Computed values

Within PBEsol+DMFT, NbVFe (No. 59) (2:2 superlattice) is found to have an electronic heat capacity coefficient γ of 6.090 mJ/(mol K²). Within PBEsol+DMFT, CoIr3Ge2 (No. 187) (at a pressure of 8 GPa) is found to have an electronic heat capacity coefficient γ of 11.124 mJ/(mol K²). Y2RuIn3 (No. 194) was studied in PBEsol+DMFT, where its electronic heat capacity coefficient γ equals 8.610 mJ/(mol K²). Within PBEsol+DMFT, Pt4AgPdGe2 (No. 8) is found to have an electronic heat capacity coefficient γ of 6.960 mJ/(mol K²). Within PBEsol+DMFT, La2IrNi2 (Immm) is found to have an electronic heat capacity coefficient γ of 15.135 mJ/(mol K²). Mn3Si (No. 194) was studied in PBEsol+DMFT (remark: not the ground state), where its electronic heat capacity coefficient γ equals 49.56 mJ/(mol K²). In experiments on Mn3Si (Fm-3m), the Sommerfeld coefficient is 68.8 mJ/(mol K²) (roughly, at low temperatures, from the heat capacity, on a polycrystal). TaWNbC3 (No. 156) was studied in PBEsol+DMFT, where its electronic heat capacity coefficient γ equals 5.952 mJ/(mol K²). the SrIrCoSi2(100) surface (No. 119) (film thickness 4.0 Å) was studied in PBEsol+DMFT, where its electronic heat capacity coefficient γ equals 17.365 mJ/(mol K²).